Within PBEsol, chalcopyrite CuGaTe2 [No. 122] (temperature: 300) is found to have a lattice thermal conductivity in its best direction at 300 K by the Boltzmann equation in PBEsol of 12.89 W/(m K), a mean lattice thermal conductivity with one isotope of each element at 300 K by the Boltzmann equation in PBEsol of 13.17 W/(m K), a share of the heat-carrying phonons' scattering that is by four-phonon collisions at 300 K by the Boltzmann equation in PBEsol of 17.3 %, a free path beyond which half of the heat is carried at 300 K by the Boltzmann equation in PBEsol of 183.4 nm, a lattice thermal conductivity along a at 300 K by the Boltzmann equation in PBEsol of 12.89 W/(m K) and a lattice thermal conductivity along b at 300 K by the Boltzmann equation in PBEsol of 12.89 W/(m K). Experiment gives it a thermal conductivity of 7.4 W/(m K) (300 K).